* monoclinic Sn2S3Se (C2/m), under biaxial strain of +1% in the (001) plane: rev-vdW-DF2 mean electron effective mass 0.39 m_e
* rhombohedral GaAlF6 (R32), (10-14) facet: r²SCAN surface energy 1.0 J/m2
* monoclinic Na3Sc2TcO6 (C2/m): r²SCAN electron mass (at 3° from a) 2.7 m_e, electron mass (at 3° from the normal to the ab plane) 11 m_e, electron mass (along b) 13 m_e
* Al6N5As (R3), +0.5% biaxial strain in the (0001) plane: TASK calculated smallest direct gap 3.567 eV
* monoclinic C14H14CdN6O3S2 (C2/c): r²SCAN+rVV10 electrons per atom (filled shells, Cd 4d) 10, band centre from the valence band top (filled shells, Cd 4d) -6.76 eV, electrons per atom (filled shells, C 2p) 2.6, band centre from the valence band top (filled shells, C 2p) -5.06 eV, electrons per atom (filled shells, O 2p) 4.8, band centre from the valence band top (filled shells, O 2p) -3.10 eV
* hexagonal La3Mg3PtAu2 (P-62m): r²SCAN states at the Fermi level per eV per atom of its element (La 5d) 1.33, states at the Fermi level per eV per atom of its element (La 4f) 0.17, states at the Fermi level per eV per atom of its element (Pt 5d) 0.16, states at the Fermi level per eV per atom of its element (Au 5d) 0.060
* monoclinic Y3Au2Ga4 (C2/m): r²SCAN nearest neighbours (Ga–Ga) 2.55 Å, nearest neighbours (Au–Ga) 2.59 Å, nearest neighbours (Y–Ga) 2.98 Å, nearest neighbours (Y–Au) 3.03 Å
* orthorhombic GeSiC (Imm2), -1.5% uniaxial deformation along [100]: GGA-PBEsol density of states within about 0.2 eV of the Fermi level 0.179 states/eV per atom, energy relative to the unstrained cell 0.424 meV/atom, uniaxial stress, positive in tension -0.508 GPa
* tetragonal Y2Ni4InSn3 (P-4m2): r²SCAN density 7.69 g/cm³
* orthorhombic Sc4O (Cmce): GGA-PBEsol (remark: the magnetic order is undecided) largest atomic moment 0.13 μB, magnetisation 0.18 T, size of the spin polarisation at Fermi level 23 %, lead of parallel spins over the best other order 2 meV per magnetic atom
* orthorhombic In2Al2NP3 (Amm2): HSE lowest optical phonon at the zone centre (negative if imaginary) 55.48 cm⁻¹
* Hf2Pd2Au2InAl (P-4m2): r²SCAN states at the Fermi level 0.41 per eV per atom
* inverse spinel MgIn2S4 (Imma), structure relaxed at the r²SCAN level: LC-ωPBE calculated least direct gap 6.85 eV
* trigonal La6HgGe2S14 (P3): r²SCAN electrons per atom (filled shells, La 5d) 1.7, electrons per atom (filled shells, La 4f) 0.2, band centre from the valence band top (filled shells, La 4f) -1.47 eV, electrons per atom (filled shells, Hg 5d) 9.9, band centre from the valence band top (filled shells, Hg 5d) -6.38 eV, electrons per atom (filled shells, Ge 4s) 1.2
* Ga2SiSe (I-42d), (001) surface, ending in half a plane of Ga over SiSe, from the bulk band edges: HSE surface electron affinity 3.4 eV
* La2N2S (C2/c): GW (G0W0@r²SCAN) quasiparticle weight at valence top 0.74, quasiparticle weight at conduction bottom 0.78
* orthorhombic C13H11ClCuN3 (Cmc21): r²SCAN+rVV10 electron mass (along c) 3.3 m_e
* rhombohedral Mg2FeTaO6 (R3), T = 300 K: r²SCAN+U frequency below which heat is carried (50%) 61 cm-1, frequency below which heat is carried (90%) 125 cm-1
* tetragonal Cr5B3 (I4/mcm): MS2 volume 9 Å³/atom; vs experiment: volume = 9.91 Å³/atom (diffraction)
* tetragonal Sc3Ru2Ga (P4/mmm): GGA-PBEsol elastic constant C33 168.3 GPa, elastic constant C44 60.75 GPa, Drude plasma energy (mean over directions) 5.403 eV, Drude plasma energy (in the basal plane) 5.782 eV, Drude plasma energy (along c) 4.551 eV, resistivity times mean free path, ρλ (mean over directions) 10.49 10⁻¹⁶ Ω m²
* tetragonal PtPdNi2Si2 (P4mm), neutral Si-on-Pt antisite, 24-atom supercell, elemental reference states: HSE (remark: doubtful: it includes the strain energy of another functional's geometry) formation energy 3.2 eV
* tetragonal Hf2MoRu (P4/mmm): r²SCAN plasma frequency 6.48 eV, rms Fermi velocity 5.54 ×10⁵ m/s, resistivity times mean free path 7.10 ×10⁻¹⁶ Ω m², lowest plasma frequency 6.16 eV, highest plasma frequency 7.07 eV, resistivity times mean free path along best axis 6.26 ×10⁻¹⁶ Ω m²
* tetragonal Hf2IrIn (P4/mmm): r²SCAN electrons per atom (filled shells, In 5p) 2.4, band centre from the Fermi level (filled shells, In 5p) -3.03 eV
* orthorhombic HfSe (Pnma): r²SCAN calculated band gap 0.0 eV
* thortveitite-type In2Si2O7, -2% uniaxial deformation along [001]: SOGGA volume 12 Å³/atom; vs experiment: unstrained In2Si2O7 (C2/m): volume = 11.89 Å³/atom (300 K, diffraction)
* orthorhombic Zr2HgN (Cmcm): optB88-vdW (remark: doubtful: it includes the strain energy of another functional's geometry) formation energy -1.1 eV/atom
* In2PbF4 (I4/mmm): r²SCAN+rVV10 mean electron effective mass 0.28 m_e
* tetragonal MgPd5Ga2 (I4/mmm): r²SCAN mean Bader basin volume (Mg) 5.2 Å³, mean Bader basin volume (Pd) 17.3 Å³, mean Bader basin volume (Ga) 13.3 Å³
* CaZrPbO5 (P-1), +2.4% uniaxial strain along [100]: r²SCAN energy relative to the unstrained cell 3.524 meV/atom, uniaxial stress, positive in tension 3.305 GPa
* monoclinic Co2PdCu2 (C2/m): r²SCAN density of states within about 0.2 eV of the Fermi level 0.652 states/eV per atom, spin polarisation near the Fermi level -57.00 %, largest spin moment on one atom 1.913 μB
* α-ZnP2 (P43212), As on P's site, site 8b at 0.18 0.7 0.44, in the growth that favours it most: r²SCAN with HSE06 band edges formation energy with Fermi level in mid gap 0.11 eV
* hexagonal TbIr3B2 (P6/mmm), electron transport: r²SCAN + spin-orbit coupling (remark: The undoped crystal's own electrons and holes change the coefficient by 10 μV/K or more up to 10²¹ per cm³ at 300 K, up to 10²¹ at 600 K and up to 10²¹ at 900 K, and the second set's often at heavier doping and lower temperature too. Those values hang on the overlap, and on giving electrons and holes the same relaxation time. r2SCAN can close a real gap. In the DFT code and without spin-orbit coupling, HSE06 gives these bands no gap) Seebeck coefficient at 300 K (doping 1e+18 per cm³) -11 μV/K, Seebeck coefficient at 300 K (doping 1e+19 per cm³) -11 μV/K, Seebeck coefficient at 300 K (doping 1e+20 per cm³) -11 μV/K, Seebeck coefficient at 300 K (doping 1e+21 per cm³) -13 μV/K